First-principles data

[Boltzmann equation in the hybrid HSE06] SrLiSb (space group Pnma, #62): share of the lattice thermal conductivity that is tunnelling between modes at 300 K by the Boltzmann equation in HSE06 = 4.00 %, ratio of the best direction's lattice thermal conductivity to the worst's at 300 K by the Boltzmann equation in HSE06 = 1.66, lattice thermal conductivity in its worst direction at 300 K by the Boltzmann equation in HSE06 = 2.38 W/(m K), mean width of the phonons, as a share of their frequency, at 300 K by the Boltzmann equation in HSE06 = 2.00 %, mean lattice thermal conductivity in HSE06 at 300 K = 3.13 W/(m K)
[Boltzmann equation in the hybrid HSE06] ZrY2O5 (space group Pnma, #62): share of the lattice thermal conductivity that is tunnelling between modes at 300 K by the Boltzmann equation in HSE06 = 10.82 %, ratio of the best direction's lattice thermal conductivity to the worst's at 300 K by the Boltzmann equation in HSE06 = 1.32, lattice thermal conductivity in its worst direction at 300 K by the Boltzmann equation in HSE06 = 5.46 W/(m K), mean width of the phonons, as a share of their frequency, at 300 K by the Boltzmann equation in HSE06 = 2.02 %, mean lattice thermal conductivity at 300 K by the Boltzmann equation in HSE06 = 6.32 W/(m K), mean lattice thermal conductivity in HSE06 at 300 K in grains of 20 nm = 3.07 W/(m K)
[Boltzmann equation in the hybrid HSE06] copper aluminum ditelluride (CuAlTe2) (space group I-42d, #122): share of the lattice thermal conductivity that is tunnelling between modes at 300 K by the Boltzmann equation in HSE06 = 1.24 %, ratio of the lattice thermal conductivity in HSE06 at 300 K in the best direction to that in the worst = 1.02, lattice thermal conductivity in HSE06 at 300 K in the worst direction = 8.34 W/(m K), mean width of the phonons, as a share of their frequency, in HSE06 at 300 K = 1.1 %, mean lattice thermal conductivity at 300 K by the Boltzmann equation in HSE06 = 8.39 W/(m K); vs lab value: thermal conductivity = 5.6 W/(m K) (300 K, less the electrons' part)
[Boltzmann equation in the hybrid HSE06] O'3-sodium nickel oxide (space group C2/m, #12): share of the lattice thermal conductivity that is tunnelling between modes at 300 K by the Boltzmann equation in HSE06 = 1.20 %, mean width of the phonons, as a share of their frequency, in HSE06 at 300 K = 1.7 %
[Boltzmann equation in the hybrid HSE06] SrCrF4 (space group I4/mcm): share of the lattice thermal conductivity that is tunnelling between modes at 300 K by the Boltzmann equation in HSE06 = 9.03 %, mean width of the phonons, as a share of their frequency, at 300 K by the Boltzmann equation in HSE06 = 3.35 %
[Boltzmann equation in the hybrid HSE06] CrPdF6 (space group P-1, #2): share of the lattice thermal conductivity that is tunnelling between modes at 300 K by the Boltzmann equation in HSE06 = 3.54 %, mean width of the phonons, as a share of their frequency, in HSE06 at 300 K = 2.4 %
[Boltzmann equation in the hybrid HSE06] SrBa2SeO6 (space group Fm-3m, #225): share of the lattice thermal conductivity that is tunnelling between modes at 300 K by the Boltzmann equation in HSE06 = 9.00 %, ratio of the best direction's lattice thermal conductivity to the worst's at 300 K by the Boltzmann equation in HSE06 = 1.00, lattice thermal conductivity in its worst direction at 300 K by the Boltzmann equation in HSE06 = 2.58 W/(m K), mean width of the phonons, as a share of their frequency, at 300 K by the Boltzmann equation in HSE06 = 2.70 %, mean lattice thermal conductivity in HSE06 at 300 K = 2.58 W/(m K)